At the r²SCAN+rVV10 level, C34H32CoN6O6 (P-1) shows a bulk modulus of 18 GPa.
At the r²SCAN level, TmCrB4 (Pbam) shows an elastic constant (C44) of 218 GPa, an elastic constant (C55) of 216 GPa and an elastic constant (C66) of 248 GPa.
According to r²SCAN, CoNiCuGe2 (Pmma) (remark: metallic, and in good metals electrons carry most of the heat) has a bulk over shear modulus of 1.91, a longitudinal sound speed of 5.57 km/s, a transverse sound speed of 3.09 km/s, a mean sound speed of 3.44 km/s, a Debye temperature of 439 K and a minimum lattice thermal conductivity of 1.2 W/(m K).
According to r²SCAN+rVV10, MoO3-II (P21/m) (-1.5% uniaxial strain along [001]) has a lowest optical phonon at the zone centre (negative if imaginary) of 101.8 cm⁻¹.
At the r²SCAN level, Ho3GaO6 (Cmc21) shows a mean Bader charge (Ho) of 2.19 e, a mean Bader charge (Ga) of 1.85 e and a mean Bader charge (O) of -1.40 e.
At the r²SCAN level, CaPdZnSi2 (I-4m2) shows an absorption of a small sphere in water (400 to 700 nm) of 15 μm²/μm³ and an absorption of a small sphere in water (700 to 1350 nm) of 10 μm²/μm³.
At the r²SCAN with HSE06 band edges level, an oxygen vacancy in NaCa2IO6 (P21/c) (site multiplicity 4, Wyckoff letter e, coordinates 0.18 0.17 0.45) (remark: further charges may be stable) shows a unpaired electrons (charge +2) of 0.00, a unpaired electrons (charge +1) of 1 and a unpaired electrons (charge 0) of 0.00.
According to PET-OMat-S (machine-learned potential), TaRh (P21/m) (remark: without LO-TO splitting) has a top optical phonon of 198 cm⁻¹.
At the PBEsol level, MnFe2B4 (Immm) shows a volume of 7.5 Å³ per atom.
According to r²SCAN, MnFeCoSi (F-43m) has a site moments (Mn) of 2.45 μB, a site moments (Fe) of 2.63 μB, a site moments (Co) of 1.47 μB and a site moments (Si) of -0.06 μB. Experimentally, it has an ordered moment of 2.22 μB (polycrystal, for Mn, 295 K, XMCD sum rules), an ordered moment of 0.72 μB (polycrystal, for Fe, 295 K, XMCD sum rules) and an ordered moment of 0.88 μB (polycrystal, for Co, 295 K, XMCD sum rules).
At the r²SCAN+rVV10 shifted to the HSE06 gap level, Rb2LiYAt6 (Fm-3m) shows an onset of direct absorption at 10 per μm of 3.78 eV, a direct absorption at 589 nm of 0.00 per μm and an efficiency of an ideal solar cell 0.5 μm thick by direct absorption of 1.2 %.
At the r²SCAN with HSE06 band edges level, a europium atom occupying a hafnium lattice site in HfS2 (Fd-3m) (remark: further charges may be stable) shows a transition level above valence band (0/-1) of 0.38 eV, a transition level below conduction band (0/-1) of 1.05 eV, a transition level above valence band (-1/-2) of 1.30 eV and a transition level below conduction band (-1/-2) of 0.13 eV.
According to HSE06, Y2RuNiZn (Imm2) ((001) biaxial strain, ε = -2%) has a calculated band gap of 0.00 eV.
At the r²SCAN level, the (100) facet of Cr8Rh (I4/mmm) shows a surface energy of 2.28 J/m².
According to r²SCAN, Nb4NiInC2 (P-6m2) has a plasma frequency of 3.26 eV, a rms Fermi velocity of 3.48 ×10⁵ m/s, a resistivity times mean free path of 17.4 ×10⁻¹⁶ Ω m², a lowest plasma frequency of 2.37 eV, a highest plasma frequency of 3.62 eV and a resistivity times mean free path along best axis of 13.8 ×10⁻¹⁶ Ω m².
According to HSE06, NbS2 (P-6m2) has a sizes of the largest moments within atomic spheres (Nb) of 0.54 μB.
At the r²SCAN0 level, monoclinic HfO2 (P21/c) (on the r2SCAN structure) shows a calculated least direct gap of 6.88 eV. In the lab, it shows a smallest direct gap of 5.61 eV (monoclinic, powder, 300 K, diffuse reflectance).
According to r²SCAN, Sr6CrN5 (P63/mcm) has an electron mass (in the ab plane) of 2.6 m_e and an electron mass (along c) of 0.45 m_e.
At the r²SCAN level, the (010) surface of GaAl3S6 (Pc) shows a surface ionization energy of 6.37 eV.
At the r²SCAN level, Sr2LaGa4 (Immm) shows a states at the Fermi level per eV per atom of its element (Sr 4d) of 0.46, a states at the Fermi level per eV per atom of its element (La 5d) of 0.86, a states at the Fermi level per eV per atom of its element (La 4f) of 0.056, a states at the Fermi level per eV per atom of its element (Ga 4s) of 0.007 and a states at the Fermi level per eV per atom of its element (Ga 4p) of 0.46.
According to r²SCAN+U, LiMn(AsO4)(CO3) (P21) has an energy above hull of 50 meV/atom and a density of 3.10 g/cm³.
At the r²SCAN level, Na3CrH6 (R-3) shows an energy above hull of 0.0 meV/atom, a cohesive energy of 2.33 eV/atom and a density of 1.88 g/cm³.
At the r²SCAN+D3(BJ) level, Hf2SnS2Se4 (P3m1) (under uniaxial strain of +2% in the [11-20] direction) shows an energy relative to the unstrained cell of 3.555 meV/atom and a uniaxial stress, positive in tension of 2.283 GPa.
According to r²SCAN+rVV10, SnAsTe3 (R3m) has an electrons per atom (filled shells, Sn 5s) of 1.6, a band centre from the Fermi level (filled shells, Sn 5s) of -6.78 eV, an electrons per atom (filled shells, Sn 5p) of 2.2, a band centre from the Fermi level (filled shells, Sn 5p) of -4.21 eV, an electrons per atom (filled shells, As 4s) of 1.9 and a band centre from the Fermi level (filled shells, As 4s) of -10.73 eV.